Q: What does r2SCAN+rVV10 give for Al(NH3)2Br3 (space group No. 12)?
A: The me* at 4° from the (100) plane normal is 0.32 m₀, the effective mass of electrons along the crystallographic b axis is 0.35 m₀ and the electron effective mass in a direction tilted 4 degrees from the c axis is 0.58 m₀.

Q: What does GGA-PBEsol give for Nb3Rh (space group Pm-3n) (+1% biaxial strain in the (111) plane)?
A: The volume is 17 Å³ per atom.
As measured, unstrained Nb3Rh (Pm-3n) has a volume of 16.73 Å³/atom (diffraction).

Q: What does r2SCAN+rVV10 give for P42/n Nb3Si(100) on Pm-3m K3AuO(100)?
A: The shortest distance across the interface is 1.87 Å.

Task: estimate the r²SCAN result for L21 ScCo2Si.
Answer: largest atomic magnetic moment 1.04 μB, saturation magnetic polarisation Js 0.00 T, magnitude of the spin polarization at the Fermi level 0.00 % and magnetic energy difference ΔE = E_other − EFM (lowest-energy other order) -10 meV per magnetic atom

Task: estimate the MACE-MPA-0 (machine-learned potential) result for TiRuAl2 (space group F-43m) (+2.25% biaxial strain in the (111) plane).
Answer: volume 15 Å³ per atom

Q: What does r²SCAN give for HoIn3 (space group No. 221)?
A: The F_vib(50 K) is 16 meV atom⁻¹, the F_vib(100 K) is 9 meV atom⁻¹, the F_vib(200 K) is -21 meV atom⁻¹, the F_vib(298 K) is -63 meV atom⁻¹, the F_vib(600 K) is -237 meV atom⁻¹ and the F_vib(1000 K) is -527 meV atom⁻¹.

Q: What does HSE give for Lu on Si's site in amorphous Si3N4 (remark: this method failed its lab check in oxides; a learned potential made the glass; the carrier often lies away from the defect)?
A: The site-to-site spread (1σ) of the (0/-1) transition level above the valence band maximum is 0.37 eV.

Q: What does r2SCAN+U give for Mg3FeAl12Si4O24(BO3)4 (space group No. 6)?
A: The pressure derivative of the band gap is -5.5 meV/GPa, the theoretical volume deformation potential of the band gap aV is 0.83 eV, the theoretical slope of the minimum direct gap vs. ln(V/V0) is 0.83 eV, the slope of ln(magnetic moment) vs. ln(volume) is 0.00 and the bulk modulus −V(∂P/∂V) is 150 GPa.

Q: What does derived from AFQMC on cohesion (with the RPA's size correction) give for CdO (space group No. 225)?
A: The correlation contribution to E_coh is 1.73 eV atom⁻¹.

Q: What does r2SCAN+rVV10 shifted to the HSE06 gap give for Bi2Sn2Se5 (space group No. 164)?
A: The static refractive index n(0) is 4.79, the high-frequency dielectric constant ε∞ is 22.9, the index of refraction at 589 nm is 5.58, the long-wavelength birefringence is 0.176, the optical anisotropy Δn (589 nm) is 0.842 and the energy at which direct absorption first reaches 1 per micrometre is 0.81 eV.

Q: What does r²SCAN give for CuGaTeS (space group No. 9) (300 K)?
A: The phonon thermal conductivity in the a direction inside one 100 nm grain is 3.3 W/m-K, the lattice thermal conductivity along the b axis within a single 100 nm grain is 3.1 W/m-K and the grain-interior phonon thermal conductivity parallel to c at 100 nm grain size is 3.6 W/m-K.

Q: What does r²SCAN give for Li6UO6 (space group No. 166)?
A: The distance to the convex hull is 0.0 meV atom⁻¹, the E_coh is 5.03 eV atom⁻¹, the calculated density is 4.20 g/cm^3 and the formation energy per atom including spin-orbit coupling is -2.589 eV atom⁻¹.

Q: What does r2SCAN shifted to the HSE06 gap + SOC give for CsAt2F (space group P4/mmm)?
A: The theoretical E_onset − Eg is 0.51 eV, the energy at which direct absorption first reaches 10 per micrometre is 2.52 eV and the maximum theoretical PV efficiency for a 0.5-micrometer-thick absorber (direct absorption only) is 22.7 %.

Task: estimate the r²SCAN result for SrRu4Sb12 (space group Im-3).
Answer: plasma energy ħω_p 1.59 eV, rms band velocity at the Fermi level 2.56 ×10⁵ m/s and bulk resistivity × electron mean free path 58.1 ×10⁻¹⁶ Ω m²

Q: What does HSE give for a (111) slab of Ag2CuVTe4 (space group No. 111) (Ag2Cu-terminated, with 3 Te beneath, from the bulk band edges)?
A: The surface ionisation energy is 6.0 eV.

Q: What does r2SCAN+rVV10 give for MgTe(11-20) grown on As2Te3(001)?
A: The ideal work of separation is 0.23 J m⁻², the shortest distance across the interface is 2.79 Å and the interface dipole potential step ΔV is 0.34 eV.

Q: What does r²SCAN give for Ni2Rh (space group Immm)?
A: The ΔEf is 0.0 eV atom⁻¹.

Q: What does r²SCAN give for Nb6NiIr (space group No. 200)?
A: The G is 94.5 GPa, the elastic modulus is 247 GPa, the Poisson's coefficient ν is 0.31, the calculated density is 10.1 g/cm^3, the bulk modulus −V(∂P/∂V) is 213 GPa and the universal anisotropy is 0.60.

Q: What does r²SCAN give for CaAsO3 (space group No. 63)?
A: The ε″ (interband, 3 eV) is 0.20 and the ε″ (interband, 5 eV) is 0.88.

Q: What does r²SCAN give for Sc4Ni2Pd (space group No. 166)?
A: The ε″ (interband, 3 eV) is 11 and the ε″ (interband, 5 eV) is 9.5.

Q: What does r²SCAN give for MgFe3B2 (space group No. 181)?
A: The zz component of the Mg electric-field-gradient tensor in its principal axis system is -1.61 ×10²¹ V/m², the EFG asymmetry (Mg) is 0.09, the magnitude of the Mg quadrupole coupling constant is 7.72 MHz, the highest pure quadrupole resonance frequency of magnesium is 2.31 MHz, the zz component of the B electric-field-gradient tensor in its principal axis system is 0.89 ×10²¹ V/m² and the EFG asymmetry (B) is 0.52.

Q: What does GGA-PBEsol give for ZnAlAsS (space group No. 160) (+1% equibiaxial strain in (10-10)) (remark: doubtful)?
A: The average electronic part of the relative permittivity is 7.785 and the long-wavelength index of refraction (isotropic average) is 2.790.

Task: estimate the r2SCAN+rVV10 with HSE06 band edges result for a missing Bi atom (v_Bi) in RbBi5Te8 (space group No. 12) (4i, frac. coords. 0.2 0 0.85, growth conditions minimizing the defect's E_form) (remark: further charges may be stable).
Answer: formation energy at the VBM for charge state +3 0.33 eV, formation energy at the VBM for charge state +2 0.56 eV, formation energy at the VBM for charge state +1 0.63 eV, formation energy at the VBM for charge state 0 1.39 eV, formation energy at the VBM for charge state -1 1.52 eV and formation energy at the VBM for charge state -3 2.50 eV

Task: estimate the r²SCAN result for BaCuO2(O2) (space group P-1) (at 300 K).
Answer: cubic anharmonicity of the forces at classical thermal amplitudes as a percentage of the harmonic term 19

Task: estimate the r2SCAN+rVV10 with HSE06 band edges result for Te on Cd's site in Cd3TeS2 (space group Fdd2) (site 16b at 0.02 0.08 0.51, in the growth that favours it most).
Answer: formation energy at the VBM for charge state +2 0.53 eV, formation energy at the VBM for charge state +1 0.90 eV, formation energy at the VBM for charge state 0 1.78 eV, formation energy at the VBM for charge state -1 3.16 eV and formation energy at the VBM for charge state -2 4.96 eV

Task: estimate the r2SCAN+rVV10 result for C6H6N4O4 (space group Cc).
Answer: energy offset between the first and second valence bands 0.08 eV

Task: estimate the r²SCAN result for W2C (space group P-31m).
Answer: (s11 + s12) at T = 0 K 2.14 1/TPa, S13 at 0 K -1.12 1/TPa and S33 at 0 K 3.06 1/TPa

Task: estimate the r²SCAN result for La12ScAl3 (space group No. 123).
Answer: DOS(EF) 1.28 per eV per atom

Task: estimate the HSE result for KNbO3 (space group No. 160).
Answer: theoretical Eg^dir 4.12 eV, calculated density 2.03 g/cm^3 and energy above the convex hull of competing phases 708 meV atom⁻¹
In the lab, KNbO3 (rhombic, Amm2) shows a density of 4.64 g/cm³.

Task: estimate the r2SCAN and r2SCAN+rVV10 result for C6H15BrN3NaO3 (space group No. 159).
Answer: ordinary refractive index 1.650 and refractive index nc (E ∥ c) 1.618

Q: What does GGA-PBEsol give for CaAg2Ga3 (space group P6/mmm)?
A: The N(E) within ~0.2 eV of EF is 0.270 states/eV per atom, the free-carrier plasma energy averaged over all directions is 6.283 eV, the Drude ħω_p (ab-plane component) is 6.204 eV, the ωp ∥ c is 6.439 eV, the orientation-averaged ρλ product is 12.98 10⁻¹⁶ Ω m² and the basal-plane ρλ is 13.30 10⁻¹⁶ Ω m².

Q: What does r2SCAN+rVV10 give for C24H24MnN2O8 (space group P-1)?
A: The nitrogen 2p occupation number per atom is 3.3, the mean energy of the filled nitrogen 2p states measured from the valence band edge is -5.53 eV, the hydrogen 1s occupation number per atom is 0.6, the mean energy of the filled hydrogen 1s states measured from the valence band edge is -7.74 eV, the manganese 3d occupation number per atom is 5.2 and the mean energy of the filled manganese 3d states measured from the valence band edge is -1.84 eV.